DFT results

We ran r²SCAN on Ca2Al2SiO7 (P21) and found that its bulk modulus is 109 GPa. As measured, Ca2Al2SiO7 (alloy, P-421m) has a bulk modulus of 106.1 GPa (synchrotron X-ray diffraction).
When PtSnO (Pca2_1) is calculated with MACE-MPA-0 (machine-learned potential), the bulk modulus is 122 GPa.
We ran GGA-PBEsol on Hg2Zn5S7 (R3m) and found that its bulk modulus is 71 GPa.
When Sc3Rh5 (Cmmm) is calculated with r²SCAN, the bulk modulus is 169 GPa.